Simulation summary

We ran HSE06 on a Sc vacancy (VSc) in ordered Sc$_{0.25}$Al$_{0.75}$N (space group Cm) (remark: further charges may be stable) and found that its transition level above valence band (-1/-2) is 2.52 eV, its transition level below conduction band (-1/-2) is 2.50 eV, its transition level above valence band (-2/-3) is 3.05 eV and its transition level below conduction band (-2/-3) is 1.98 eV.
We ran r2SCAN on CaAu (space group Cmcm) and found that its elastic constant (C11) is 61.9 GPa, its elastic constant (C12) is 40.3 GPa, its elastic constant (C13) is 41.3 GPa, its elastic constant (C22) is 81.3 GPa, its elastic constant (C23) is 49.4 GPa and its elastic constant (C33) is 81.2 GPa.
We ran r2SCAN on SrCoMnN2 (space group P-1) and found that its largest atomic moment is 2.53 μB, its magnetisation is 0.00 T, its size of the spin polarisation at Fermi level is 0.00 % and its lead of parallel spins over the best other order is -81 meV per magnetic atom.
We ran r2SCAN on La$_6$ZrO$_{12}$ (space group R$\bar{3}$) and found that its mean Bader charge (La) is 2.14 e, its mean Bader charge (Zr) is 2.65 e and its mean Bader charge (O) is -1.29 e.
When ZnCdTe2 (space group P-4m2) (+3% uniaxial strain along [110]) is calculated with HSE06, the calculated band gap is 1.68 eV.
When SrRhPdP$_2$ (space group I$\bar{4}$m2) is calculated with r2SCAN, the states at the Fermi level per eV per atom of its element (Sr 4d) is 0.34, the states at the Fermi level per eV per atom of its element (Rh 4d) is 1.25, the states at the Fermi level per eV per atom of its element (Pd 4d) is 0.52 and the states at the Fermi level per eV per atom of its element (P 3p) is 0.36.
When H in an interstitial position (H$_{\mathrm{i}}$) in scheelite-type LuVO$_4$ (space group I4$_1$/a) (at the allowed chemical potentials that minimize its formation energy) is calculated with r²SCAN with HSE06 band edges, the formation energy with Fermi level in mid gap is 0.42 eV.
Experiment gives NdIr2 (Fd-3m) a = 7.605 Å (diffraction). We ran PBEsol on cubic Laves phase NdIr$_2$ and found that its lattice constant a is 7.530 Å, its density is 16.45 g/cm³ and its mean distance to the nearest neighbour is 2.816 Å.
We ran r²SCAN+rVV10 shifted to the HSE06 gap on Pm2Cl3 (space group C2/m) (remark: 4f levels left out) and found that its calculated onset above band gap is 0.09 eV, its onset of direct absorption at 10 per μm is 1.45 eV, its direct absorption at 589 nm is 32 per μm and its efficiency of an ideal solar cell 0.5 μm thick by direct absorption is 29.9 %.
We ran r2SCAN on Ca$_3$NiPt$_8$ (space group R$\bar{3}$m) and found that its states at Fermi level with spin-orbit coupling is 0.57 per eV per atom and its cohesive energy with spin-orbit coupling is 5.07 eV/atom.
When Sn$_2$MgO$_3$ (space group Pmn2$_1$) is calculated with rev-vdW-DF2, the mean electron effective mass is 0.45 electron masses.
When holes in the valence band of β-Pt$_2$Si is calculated with HSE06 + SOC, the highest power factor over relaxation time (300 K) is 1.7 ×10¹⁰ W/(m K² s), the highest power factor over relaxation time (600 K) is 6.6 ×10¹⁰ W/(m K² s) and the highest power factor over relaxation time (900 K) is 13 ×10¹⁰ W/(m K² s).
When an O vacancy (VO) in WOBr$_4$ (space group I4) is calculated with HSE06 (remark: further charges may be stable), the transition level above valence band (+2/+1) is 1.21 eV and the transition level below conduction band (+2/+1) is 0.59 eV.
When Ba$_2$PdSi$_3$ (space group Fmmm) is calculated with r2SCAN, the electrons per atom (filled shells, Ba 5p) is 6.0, the band centre from the Fermi level (filled shells, Ba 5p) is -13.41 eV, the electrons per atom (filled shells, Pd 4d) is 9.4, the band centre from the Fermi level (filled shells, Pd 4d) is -2.98 eV, the electrons per atom (filled shells, Si 3p) is 3.3 and the band centre from the Fermi level (filled shells, Si 3p) is -2.50 eV.
When CaAg$_2$ZrF$_8$ (space group I$\bar{4}$) is calculated with r2SCAN, the mean electron effective mass is 0.66 electron masses.
We ran r2SCAN on Sc$_4$ON$_3$ (space group Pm$\bar{3}$m) and found that its calculated band gap is 0.00 eV.
When Ag$_6$Au$_5$ (space group C2/m) is calculated with r2SCAN, the nearest neighbours (Ag–Ag) is 2.81 Å, the nearest neighbours (Au–Au) is 2.81 Å and the nearest neighbours (Ag–Au) is 2.83 Å.
When AgCu$_2$SiS$_4$ (space group I$\bar{4}$2m) is calculated with r2SCAN, the field gradient Vzz (Ag) is 5.27 ×10²¹ V/m², the field gradient's asymmetry (Ag) is 0.00, the field gradient Vzz (Cu) is -0.37 ×10²¹ V/m², the field gradient's asymmetry (Cu) is 0.00, the quadrupole coupling size (Cu) is 1.97 MHz and the highest NQR line (Cu) is 0.987 MHz.
We ran r2SCAN on the Ge–N complex (GeIn–NO) in c-In$_2$O$_3$ (remark: the host may rearrange around Ge_In–N_O(+5); Ge_In–N_O(+5) may not be converged) and found that its metastable transition level above valence band (+5/+4) is -0.23 eV.
When HfWO5 (space group Pm) is calculated with WC, the mean electron effective mass is 0.98 electron masses.
When AgCuInGaTe$_4$ (space group I$\bar{4}$) is calculated with r2SCAN, the formation energy is -0.36 eV per atom.
We ran r²SCAN with HSE06 band edges on Cu in an interstitial position (Cu$_{\mathrm{i}}$) in wurtzite BeSe (at the allowed chemical potentials that minimize its formation energy) and found that its formation energy with Fermi level at valence band top (charge +1) is 0.75 eV, its formation energy with Fermi level at valence band top (charge 0) is 3.78 eV and its formation energy with Fermi level at valence band top (charge -1) is 7.01 eV.
We ran PBEsol on Ti$_3$Pd$_5$ (space group P4/mmm) ((110) biaxial strain, ε = -0.8%) and found that its lowest optical phonon at the zone centre (negative if imaginary) is 64.50 cm⁻¹.
We ran r²SCAN+U on Sr$_3$CrTi$_2$O$_9$ (space group C2/m) and found that its energy above hull is 10 meV/atom and its density is 5.25 g/cm³.
When a CoGe$_2$(110) (Cmce) contact on PdSe(001) (P4$_2$/mbc) is calculated with r²SCAN+rVV10 with HSE06 band edges (remark: this method failed a lab check: a barrier's change between two metals on one substrate), the electron barrier is 0.19 eV and the hole barrier is 0.72 eV.
When HfSn$_3$O$_8$ (space group P422) is calculated with HSE06, the onset of strong absorption (10 per μm) is 4.876 eV, the reflectance at 589 nm is 11.66 %, the refractive index at 589 nm is 2.037, the extinction coefficient at 589 nm is 0.000, the refractive index at 193 nm is 2.373 and the extinction coefficient at 193 nm is 0.443.
We ran r2SCAN on SrPtP (space group P$\bar{6}$m2) and found that its sunlight absorbed by an opaque piece is 47 %, its width of hyperbolic range is 0.93 eV and its mean interband ε2 from 800 to 2500 nm is 8.9.
We ran r²SCAN with HSE06 band edges on Ho on Tb's site in Tb2Ti2O5S2 (space group I4/mmm) (in the growth that favours it most) and found that its formation energy with Fermi level at valence band top (charge 0) is 0.05 eV.
We ran GFN1-xTB (tight binding) on Pd$_7$Zn (space group I4/mmm) and found that its bulk modulus is 119 GPa.
When Mg$_4$Zr$_4$CuPd$_7$ (space group Cm) is calculated with optPBE-vdW, the density of states within about 0.4 eV of the Fermi level is 0.659 states/eV per atom.
When Na$_3$Ce$_3$TiS$_8$ (space group R$\bar{3}$m) is calculated with r2SCAN, the electrons per atom (filled shells, Ce 5d) is 1.7, the electrons per atom (filled shells, Ti 3d) is 2.4, the band centre from the Fermi level (filled shells, Ti 3d) is -3.74 eV and the electrons per atom (filled shells, S 3p) is 4.8.
We ran r²SCAN with HSE06 band edges on substitutional Si on the P site (SiP) in MgP$_2$ (space group P4$_3$2$_1$2) (Wyckoff site 8b, x = 0.2, y = 0.72, z = 0.44) and found that its zero phonon line (hole capture at charge -1) is 1.18 eV, its relaxation energy (hole capture at charge -1) is 0.22 eV, its mean phonon energy (hole capture at charge -1) is 34 meV, its lower bound on the Huang Rhys factor (hole capture at charge -1) is 6.5, its classical barrier to nonradiative capture (hole capture at charge -1) is 1.06 eV and its emission peak if radiative (hole capture at charge -1) is 0.96 eV.